Calculated properties

Crystal; Symmetry; measured; Method; Volume [Å³ per atom]
ZrSiSe (zirconium silicon selenide); No. 129; volume = 18.30 Å³/atom (diffraction); r²SCAN; 19
Ti3ZrRu4; Pmmm; -; optPBE-vdW; 15